Calculated properties

formula  space group  system  theory  remark  result  experimental value
BaCoN  No. 63  -  r²SCAN  -  ρ 5.42 g/cm3; cohesive energy per atom 4.38 eV per atom  -
orthorhombic FeSe₂  -  -  PBEsol  -  mean atomic volume 15.9 Å^3/atom  volume = 16.61 Å³/atom (diffraction)
2H-TaS₂  -  two-dimensional (2D) nanosheet, 1 layer  PBE+D3(BJ)  -  cleavage energy E_cl 0.56 J m⁻²  -
CdZnO₂  No. 31  (100) surface, 10.2 Å film  HSE06@PBE  -  theoretical band-gap energy 2.16 eV  -
rock-salt SrS  No. 225  +1% uniaxial strain along [001]  PBEsol  -  wavenumber of the lowest-lying optical phonon at the Brillouin zone centre (negative if imaginary) 166.4 cm⁻¹  -
W2IrAg  Pmm2  -  SevenNet-l3i5 (machine-learned potential)  -  wavenumber of the lowest-lying optical phonon at the Brillouin zone centre (negative if imaginary) 62.34 cm⁻¹  -
K₂CaGeCl₆  No. 225  -  r2SCAN with spin-orbit coupling  -  r2SCAN+SOC band gap 4.05 eV  -
HgGeSe3  C222  -  r2SCAN+rVV10  -  maximum eigenvalue of the hole effective-mass tensor 1.81 m_0; energy separation between the highest and second-highest valence bands at the VBM k-point 0.30 eV; smallest vertical gap to the next band up among states near the conduction band edge 0.98 eV; smallest energy separation to the next band among states near the valence band maximum 0.23 eV  -
Li2NiRu3Si2  R3m  -  r²SCAN  the magnetic order is undecided  magnetic moment 0.09 Bohr magnetons per atom  -
cubic perovskite CsGeI₃  -  -  PBE  -  VRH shear modulus G 10.81 GPa; Young's modulus E in the Hill approximation 26.96 GPa; C11 38.67 GPa; C12 7.37 GPa; C44 8.40 GPa  -
1T-HfS2  P-3m1  -  HSE06@PBE  -  theoretical band-gap energy 1.75 eV  band gap = 1.9 eV
CuCoF₆  No. 149  -  HSE06  -  maximum local moment m_max 3.16 μ_B; saturation magnetization 0.27 T  -
SnICl  Pca21  -  r2SCAN+rVV10  without LO-TO splitting  highest-frequency Γ mode without LO–TO splitting 237 cm⁻¹  -
Cs2CF6  Fm-3m  -  HSE06  without LO-TO splitting  highest-frequency Γ mode without LO–TO splitting 719 cm⁻¹  -
NbNi6Sb  P-6m2  -  r²SCAN  -  magnetic moment 0.00 Bohr magnetons per atom  -
CdGeN₂  No. 166  -  PET-OMAD-S (machine-learned potential)  -  C44 36.49 GPa; Voigt-Reuss-Hill Poisson ratio ν_VRH 0.325; speed of sound (longitudinal, polycrystalline) 5.882 km s⁻¹; polycrystalline transverse sound velocity 2.998 km s⁻¹; Debye temperature (elastic) 450.6 K  -
KMnF₅  No. 83  -  r2SCAN+U  -  mean atomic volume 15.2 Å^3/atom  -
Ge₂PBr  -  two-dimensional (2D) nanosheet, +1% biaxial strain in its plane  PBEsol  -  energy difference ΔE with respect to the unstrained lattice 1.171 meV atom⁻¹; mean in-plane stress (σ_xx + σ_yy)/2 (negative in compression) 0.900 N/m  -
Pr₂YPt₂  No. 12  -  r²SCAN  -  ρ 9.47 g/cm3; energy relative to competing phases 33 meV atom⁻¹; DOS(E_F) 0.74 per eV per atom  -
TcOCl₂·2H₂O  No. 23  -  r2SCAN+rVV10  -  ρ 2.96 g/cm3; energy relative to competing phases 58 meV atom⁻¹; cohesive energy per atom 3.83 eV per atom; DOS(E_F) 0.25 per eV per atom  -
WMoGe  P3m1  -  PET-OMat-S (machine-learned potential)  -  ΔH_f 0.30 eV per atom  -
ZrHfC₂  No. 123  -  PET-OMat-S (machine-learned potential)  -  VRH shear modulus G 161.1 GPa; Young's modulus E in the Hill approximation 391.4 GPa; C11 437.5 GPa; C12 140.7 GPa; C13 107.8 GPa; C33 471.8 GPa  -
BaSrTi₂O₆  No. 99  +2% biaxial strain in the (110) plane  rigid-ion Morse (force field)  doubtful  mean atomic volume 12.8 Å^3/atom  -
fcc Cu  -  +0.8% biaxial strain in the (001) plane  RPBE  -  mean atomic volume 12.5 Å^3/atom  unstrained Cu (Fm-3m): volume = 11.83 Å³/atom (diffraction)
Pb₂ScNbO₆  No. 8  -  HSE06  -  theoretical minimum direct band gap 3.82 eV  Pb2ScNbO6 (alloy, Pm-3m): band gap = 3.2 eV (optical absorption edge)
Sr₂HfTe₄  No. 55  -  r2SCAN+rVV10  -  ρ 5.91 g/cm3; energy relative to competing phases 87 meV atom⁻¹; cohesive energy per atom 4.43 eV per atom  -
Li₂CP₂  No. 139  -  HSE06  -  theoretical band-gap energy 1.45 eV  -
Ni₂O(OH)₃  No. 12  -  r²SCAN  -  mean atomic volume 7.9 Å^3/atom  -
ZnIn₂Se₄  No. 82  -  LDA  -  mean atomic volume 25.3 Å^3/atom  volume = 26.60 Å³/atom (diffraction)
K₃HgCl₃  No. 221  -  a fit to the RPA's screening (on r2SCAN's bands)  -  screening wave vector 1.17 Å⁻¹  -
K₃RhAs  No. 129  -  r2SCAN, for the best-conducting or the mean polarisation  -  lowest plasmon energy for the electric field along the most conductive direction or averaged over directions 5.02 eV  -
SeO₂  No. 19  -  the Bethe-Salpeter equation (on r2SCAN's bands)  -  S_1 exciton binding energy (BSE) 1.210 eV; energy of the first bright exciton relative to the lowest singlet exciton 16 meV; energy of the first non-dark singlet exciton relative to the lowest singlet 16 meV; total oscillator strength f_tot of the first bright exciton 2.16 per nm³; lowest bright exciton oscillator strength for optimally polarised light 6.5 per nm³; E(S_1) − E(T_1) 417.2 meV  -